crystal & space group & case & measured & theory & remark & result \\
\hline
Mn2FeIrP2 & Pmc21 & - & - & r2SCAN & - & resistivity–mean free path product along the worst axis 211 ×10⁻¹⁶ Ω m² \\
Ru3PtNi3Ge4 & P3m1 & neutral O_i defect, 33-atom cell & - & rev-vdW-DF2 & - & density of states N(E) averaged over approximately EF ± 0.4 eV 0.668 states/eV per atom \\
I4/mmm SrO2(001) on Fddd Sc2S3(001) & - & - & - & r2SCAN+rVV10 & - & W_sep 0.748 J/m2; minimum atom–atom distance between film and substrate 2.07 Å; dipole-induced potential shift at the interface -1.60 eV \\
Na2SnTeO6 & R3 & -1% uniaxial strain along [0001] & unstrained Na2SnTeO6 (P21/c): volume 11.35 Å³/atom (diffraction) & PBEsol & - & V/N 13.1 Å³ per atom \\
CaY2SnO6 & R3 & +4.5% biaxial strain in the (10-10) plane, other dimensions held & - & B3PW91 & - & calculated lowest direct band-gap energy E_dir 5.156 eV \\
C (carbon) & Fd-3m & Li_i defect & - & HSE06 & further charges may be stable & 0–0 transition energy for hole capture starting from charge state 0 4.74 eV; lattice relaxation energy for hole capture by the 0 charge state 1.38 eV; average phonon energy ⟨ħω⟩ for hole trapping at a defect of charge 0 78 meV; lower-bound estimate of the Huang–Rhys parameter S for hole trapping in charge state 0 17.6; classical hole capture barrier (q = 0) 2.06 eV; peak emission energy Eem for hole capture at charge 0 (if radiative) 3.36 eV \\
Mn5SiC & Cmcm & - & - & r2SCAN & - & average QTAIM atomic volume of Mn 10.9 Å³; average QTAIM atomic volume of Si 14.5 Å³; average QTAIM atomic volume of C 9.4 Å³ \\
MgIn4Bi3 & P-1 & - & - & r2SCAN+rVV10 & - & occupied Bi 6p band center relative to the Fermi level -2.65 eV \\